Formula	Space group	Case	Functional	Calculated band gap [eV]	experiment
SrZn2Sb2	P-3m1	biaxially strained by +1.5% in the (0001) plane	PBE	0.0	unstrained SrZn2Sb2 (P-3m1): band gap = 0.27 eV (polycrystal, thermal gap from the Seebeck maximum)
2H-GaS	-	-	r2SCAN	2.1	band gap = 2.5 eV